| Crystal | Symmetry | Case | measured | Functional | Remark | Result |
|---|---|---|---|---|---|---|
| Li4La2BeSiO8 | P-42m | - | - | an estimate of Ce³⁺'s light (PBEsol ΔSCF and a learned potential's force constants, scaled to measurement) | - | estimated Ce³⁺ 5d→4f emission energy 2.75 eV |
| Fe2Ba2CsF11 | I4/mmm | - | - | r2SCAN+U | - | average net Bader charge per Cs atom 0.95 e; average net Bader charge per Ba atom 1.75 e; average net Bader charge per Fe atom 2.12 e; average net Bader charge per F atom -0.79 e |
| Mg4TiN4 | Cmcm | - | - | r2SCAN | - | shear elastic modulus 62 GPa; Young's modulus E 162 GPa |
| cubic ZrOS(100)/orthorhombic LaOS(201) stack | - | - | - | r2SCAN+rVV10 | - | work of separation per unit area 1.69 J/m^2; shortest distance across the interface 1.95 angstrom; interface dipole potential 0.56 eV |
| In6W0.75Te0.25O12 | R-3 | random solid solution | - | HSE06 | - | theoretical Eg (with SOC) 3.43 eV; theoretical lowest direct bandgap 3.57 eV; theoretical band gap bowing parameter 0.49 eV |
| c-Si | - | chromium-aluminum pair (Cr_i–Al_Si) | - | HSE06 | - | trap level Et − Ev (+1/0) 0.27 eV; trap depth Ec − Et (+1/0) 0.87 eV |
| Pb7In8Sr21 (111) surface | Fm-3m | top layer In, then Sr and, on the other side, top layer 3 Sr, then 3 Sr and 3 Pb | - | r2SCAN | - | surface energy averaged over both terminations 0.64 J/m^2; mean surface stress (fxx + fyy)/2 (tension positive) 0.4 N/m |
| Pb2VO8Se2Cl | P21 | - | - | r2SCAN shifted to the HSE06 gap | - | n (λ = 589 nm, E at 25° to a) 2.13; b-axis refractive index at 589 nm 2.28; n at 589 nm along the indicatrix axis 47° from the crystallographic c axis 2.29 |
| AlAs | F-43m | N migration by the vacancy mechanism, zinc-blende, on As's site, paired with a vacancy of As, charge -1 | - | r2SCAN | - | migration barrier for 3D percolation 2.31 eV; energy of the highest-lying transition state in which the impurity atom moves 2.07 eV |
| CaAlO(BO3) | Ccc2 | electrons | - | HSE06 with spin–orbit coupling | - | Seebeck coefficient S at T = 300 K and doping concentration 1e+18 cm⁻³ -410 uV/K; Seebeck coefficient S at T = 300 K and doping concentration 1e+19 cm⁻³ -219 uV/K; Seebeck coefficient S at T = 300 K and doping concentration 1e+20 cm⁻³ -71 uV/K |
| Pb3Ge4S3Se4 | R3m | - | - | SevenNet-l3i5 (machine-learned potential) | - | lowest q = 0 optical phonon frequency ν_opt (minus sign if imaginary) -70.48 cm⁻¹ |
| Au3Pd3Mg2 | Pmmm | - | - | r2SCAN | - | B0 140 GPa |
| Al3CuAs2Se2 | P-4m2 | at 300 kelvin | - | r2SCAN | - | cutoff frequency for 50% of the phonon heat transport 46 cm⁻¹; cutoff frequency for 90% of the phonon heat transport 116 cm⁻¹ |
| Ga4PdIr2Ba | R-3m | 193Ir nuclear gamma resonance (NGR) spectrum | - | r2SCAN | - | Ir Mössbauer shift δ (w.r.t. Ir metal) 0.02 mm/s |
| xenotime-type GdAsO4 | - | - | - | HSE06 | - | total magnetic moment per atom 1.2 μB/atom |
| AgCs2Cl2F2 | Cmce | - | - | r2SCAN+rVV10 | - | distance to the convex hull 8 meV/atom; cohesive energy Ec 3.32 eV atom⁻¹; theoretical density 4.38 g cm⁻³ |
| ZrAs2O7 | C2/c | - | - | r2SCAN | - | electron effective mass mn* (density of states) 1.2 m_e; Nc at 300 K 3.2e+19 per cm³; energy separation to the next conduction band 0.38 eV; effective mass (holes) 4.7 m_e; hole density-of-states effective mass 6.0 m_e; effective density of states for holes at T = 300 K 3.7e+20 per cm³ |
| CaNbVO6 | P-31c | electrons | - | r2SCAN with spin–orbit coupling | The electrons are so heavy that they may hop rather than move in bands, which the calculation assumes | Seebeck coefficient S at T = 300 K and doping concentration 1e+18 cm⁻³ -786 uV/K; Seebeck coefficient S at T = 300 K and doping concentration 1e+19 cm⁻³ -588 uV/K; Seebeck coefficient S at T = 300 K and doping concentration 1e+20 cm⁻³ -391 uV/K; Seebeck coefficient S at T = 300 K and doping concentration 1e+21 cm⁻³ -202 uV/K |
| ordered Cs0.2Rb0.8Br (001) surface | Immm | 12.2 Å thin film | - | HSE12s | - | CBM depth below vacuum 1.4 eV |
| MoTi3Si4 | Pmmm | (001) plane strained biaxially by -3% | - | r2SCAN | - | DOS within ~0.2 eV of EF 0.536 states/eV per atom; strain energy Es 14.75 meV/atom; mean in-plane stress (negative in compression) -5.280 GPa |
| foordite Nb2SnO6 | - | - | - | r2SCAN with independent particles and HSE06's gap, at long wavelengths | - | zero-frequency birefringence at the independent-particle level 0.222; n(0) (IPA) 2.45 |
| CuBaSi4O10 | P4/ncc | - | - | r2SCAN | - | K/μ 3.10; P-wave velocity VP 6.20 km s⁻¹; transverse speed of sound 2.94 km s⁻¹; average acoustic velocity 3.31 km s⁻¹; Debye temperature 407 K; κph,min 1.1 W m-1 K-1 |
| ZnPtNbLi | F-43m | - | - | LDA | - | electron band mass 0.20 m_e |
| LiGaSi2O6 | C2/c | Ga on Li's site | - | r2SCAN with HSE06 band edges | further charges may be stable; The perfect crystal gains by a distortion that a defect or a carrier set off in another calculation, so it is probably unstable at 0 K, and these numbers are for the undistorted form | number of unpaired electrons in the +2 charge state 0.00; number of unpaired electrons in the +1 charge state 1; number of unpaired electrons in the 0 charge state 0.00 |
| AlCuTe2 | Pm | - | - | LDA | doubtful: it includes the strain energy of another functional's geometry | formation energy from the elements -0.2 eV atom⁻¹ |
| AlPtRuFe | F-43m | - | - | r2SCAN | - | volume-normalised absorption cross-section of a small spherical particle in water over 400–700 nm 9.7 μm²/μm³; volume-normalised absorption cross-section of a small spherical particle in water over 700–1350 nm 4.4 μm²/μm³ |
| Ni2MgPr2 | P4/mbm | - | - | r2SCAN | metallic, and in good metals electrons carry most of the heat | K/μ 2.54; P-wave velocity VP 3.88 km s⁻¹; transverse speed of sound 1.97 km s⁻¹; average acoustic velocity 2.21 km s⁻¹; Debye temperature 234 K; κph,min 0.55 W m-1 K-1 |
| Ga5Ni3Hf2 | Cmc21 | - | - | r2SCAN | - | total DOS at the Fermi energy calculated with SOC 0.35 per eV per atom |
| PbCl2-type BaBrCl | Pnma | - | - | r2SCAN and r2SCAN+rVV10 | - | frequency of the highest polar LO mode 189 cm⁻¹ |
| D03-ordered AlFe3 | - | [111] axis strained uniaxially by -3.6% | unstrained AlFe3 (Fm-3m): saturation moment per atom 1.3 μB | PBEsol+SOC | - | total magnetic moment per atom 1.4 μB/atom |
| a-Zn0.7Sc0.3O0.7N0.3/4H-SiC interface | - | - | - | r2SCAN with hybrid band edges | a learned potential made the glass | valence band offset (barrier for holes) 0.825 eV |
| TaBa3NaO6 | R-3c | at 300 kelvin | - | r2SCAN | - | κph 3.5 W m-1 K-1; lattice thermal conductivity κ_pure of isotopically pure material 3.5 W m-1 K-1; κL at 100 nm grain size 2.5 W m-1 K-1; thermal diffusivity of the lattice 1.6 mm²/s; constant-volume volumetric heat capacity ρc_v 2.13 MJ/(m³ K); heat-capacity-weighted phonon–phonon linewidth in per cent of frequency 2.7 |